First-principles data

[DFT-PBEsol] ZrHf2N (space group No. 65), uniaxially strained by +2.4% along [010] (remark: without LO-TO splitting): highest-frequency Γ mode without LO–TO splitting = 627 cm-1
[MS2] Cu3N (space group No. 221) (remark: without LO-TO splitting): highest-frequency Γ mode without LO–TO splitting = 678 cm-1; vs measured: Cu3N (cubic anti-ReO3, Pm-3m): highest zone-centre phonon = 629.1 cm⁻¹ (film, FTIR reflectivity and transmissivity)
[DFT-PBEsol] NbZrLa2Ge2 (space group No. 71) (remark: without LO-TO splitting): highest-frequency Γ mode without LO–TO splitting = 224 cm-1
[PET-MAD-S 1.6 (machine-learned potential)] In7PAs4Sb2 (space group No. 160) (remark: without LO-TO splitting): highest-frequency Γ mode without LO–TO splitting = 311 cm-1
[PET-OMat-S (machine-learned potential)] AlB2-type VB2 (space group No. 191), -2.4% (0001) biaxial strain (remark: without LO-TO splitting): highest-frequency Γ mode without LO–TO splitting = 1006 cm-1
[PET-OMat-S (machine-learned potential)] AgPt4Mg (space group No. 216) (remark: without LO-TO splitting): highest-frequency Γ mode without LO–TO splitting = 254 cm-1
[DFT-PBEsol] Cu5Al6 (space group Immm) (remark: without LO-TO splitting): highest-frequency Γ mode without LO–TO splitting = 340 cm-1
[r2SCAN+rVV10] Nb3Bi5O15 (space group No. 30) (remark: has imaginary modes; without LO-TO splitting): highest-frequency Γ mode without LO–TO splitting = 925 cm-1
[r2SCAN+rVV10] LaY2In3Te6 (space group C2/m) (remark: without LO-TO splitting): highest-frequency Γ mode without LO–TO splitting = 169 cm-1
[r2SCAN+rVV10] Ba6TeS4 (space group No. 63) (remark: without LO-TO splitting): highest-frequency Γ mode without LO–TO splitting = 219 cm-1
[DFT-PBEsol] Bi3Ag4Zn4Sb (space group No. 107) (remark: without LO-TO splitting): highest-frequency Γ mode without LO–TO splitting = 156 cm-1
[DFT-r2SCAN] CuSr2O2F2 (space group No. 139) (remark: without LO-TO splitting): highest-frequency Γ mode without LO–TO splitting = 473 cm-1
[DFT-r2SCAN] CeLaN2 (space group No. 166) (remark: without LO-TO splitting): highest-frequency Γ mode without LO–TO splitting = 391 cm-1
[SevenNet-l3i5 (machine-learned potential)] Ni8MoV (space group No. 47) (remark: without LO-TO splitting): highest-frequency Γ mode without LO–TO splitting = 276 cm-1
[DFT-r2SCAN] WZn2CaAs4 (space group No. 121) (remark: without LO-TO splitting): highest-frequency Γ mode without LO–TO splitting = 270 cm-1
[DFT-r2SCAN] VSbO5 (space group No. 15) (remark: without LO-TO splitting): highest-frequency Γ mode without LO–TO splitting = 961 cm-1